DFT results

Calculations on orthorhombic La$_{2}$CoO$_{4}$ with HSE06 hybrid DFT yield a sizes of the largest moments within atomic spheres (Co) of 2.51 μB. Experimentally, it has an ordered moment of 2.9 μB (for Co).
Calculations on a random substitutional alloy of MnAlGa (Ga fraction 0.75) (P4/mmm, no. 123) with r2SCAN meta-GGA yield a mixing energy of -1.5 meV/atom, an interaction parameter of -0.016 eV per shared site, a net spin moment of 0.00 μB/atom, a density of 6.73 g/cm³ and a volume above Vegard's law of 0.0 %.
Calculations on Sr$_{3}$Ca$_{5}$Mn$_{8}$O$_{24}$ (P4/mmm, no. 123) with r2SCAN+U yield an electron density of states mass of 3.0 m_e, an effective density of conduction states at 300 K of 1.3e+20 per cm³, a distance to the next conduction band of its spin of 0.00 eV, a hole mass of 1.4 m_e, a hole density of states mass of 1.8 m_e and an effective density of valence states at 300 K of 6e+19 per cm³.
Calculations on LaPd$_{2}$PtGe (I4mm, no. 107) with r2SCAN meta-GGA (remark: metallic, and in good metals electrons carry most of the heat) yield a bulk over shear modulus of 3.07, a longitudinal sound speed of 4.20 km/s, a transverse sound speed of 2.00 km/s, a mean sound speed of 2.25 km/s, a Debye temperature of 250 K and a minimum lattice thermal conductivity of 0.63 W/(m K).
With DFT (PBEsol), we obtain for α′-Ag3In (Pm-3m) a lattice constant a of 4.138 Å. Experimentally, it has a = 4.144 Å (diffraction).
With r2SCAN meta-GGA, we obtain for LaTiPO (P4/nmm, no. 129) a width of hyperbolic range of 0.25 eV and a mean interband ε2 from 800 to 2500 nm of 6.4.
Calculations on FeNbS$_{3}$ (P2$_{1}$/m, no. 11) with r2SCAN+rVV10 yield a barrier to sliding of 4.14 meV/Å².
With r2SCAN meta-GGA, we obtain for CaSn(PO$_{4}$)$_{2}$ (C2/c, no. 15) an electrons per atom (filled shells, Sn 5s) of 0.6, a band centre from the valence band top (filled shells, Sn 5s) of -8.22 eV, an electrons per atom (filled shells, Sn 5p) of 0.9, a band centre from the valence band top (filled shells, Sn 5p) of -5.78 eV, an electrons per atom (filled shells, P 3p) of 1.1 and a band centre from the valence band top (filled shells, P 3p) of -5.04 eV.